First-principles data

At the DFT (r2SCAN) level, CeTcH4 in Ama2, orthorhombic shows a calculated smallest direct band-gap energy Eg,dir of 0.28 eV. According to GW (G0W0@HSE06), BaZn2Sb2 in Pnma, orthorhombic has a calculated smallest direct band-gap energy Eg,dir of 0.41 eV, a Z_VBM of 0.78 and a QP weight at the CBM of 0.79. At the hybrid DFT (HSE06) level, CsHgHF6 in Cm shows a calculated smallest direct band-gap energy Eg,dir of 2.05 eV, a calculated energy gap including spin-orbit interaction of 2.06 eV and a calculated min. direct gap (incl. SOC) of 2.10 eV. At the hybrid DFT (HSE06) level, KCa12Si4O18(SO4)2F in R-3m shows a calculated smallest direct band-gap energy Eg,dir of 6.03 eV and a calculated energy gap including spin-orbit interaction of 6.01 eV. According to hybrid DFT (HSE06), Rb3PaS4 in Cmmm has a calculated smallest direct band-gap energy Eg,dir of 2.88 eV, a calculated energy gap including spin-orbit interaction of 2.52 eV and a calculated min. direct gap (incl. SOC) of 2.66 eV. According to hybrid DFT (HSE06), Rb2LiDyCl6 in P21/c, monoclinic (remark: 4f levels left out) has a calculated smallest direct band-gap energy Eg,dir of 6.55 eV. At the hybrid DFT (HSE06) level, KTlBr2 in P4/mmm, tetragonal shows a calculated smallest direct band-gap energy Eg,dir of 3.06 eV, a calculated energy gap including spin-orbit interaction of 2.67 eV and a calculated min. direct gap (incl. SOC) of 2.67 eV. At the PBE0 level, monoclinic germanium phosphide (remark: it relaxed far from the starting structure) shows a calculated smallest direct band-gap energy Eg,dir of 2.77 eV. Experimentally, it has a band gap of 0.9 eV. According to hybrid DFT (HSE06), Rb3LiCl4 in R-3c, rhombohedral has a calculated smallest direct band-gap energy Eg,dir of 6.15 eV. According to hybrid DFT (HSE06), AuGaO2 in I-4m2, tetragonal has a calculated smallest direct band-gap energy Eg,dir of 3.57 eV and a calculated energy gap including spin-orbit interaction of 1.05 eV. At the hybrid DFT (HSE06) level, alumotantite (aluminium tantalate) shows a calculated smallest direct band-gap energy Eg,dir of 5.07 eV, a calculated energy gap including spin-orbit interaction of 5.01 eV, a calculated density of 7.55 g cm⁻³ and an energy above the lowest-energy combination of other phases of 13 meV/atom. Experimentally, AlTaO4 (Pbcn) has a density of 7.47 g/cm³ (alumotantite). At the hybrid DFT (HSE06) level, FrAuUTe3 in Cmcm, orthorhombic shows a calculated smallest direct band-gap energy Eg,dir of 1.49 eV.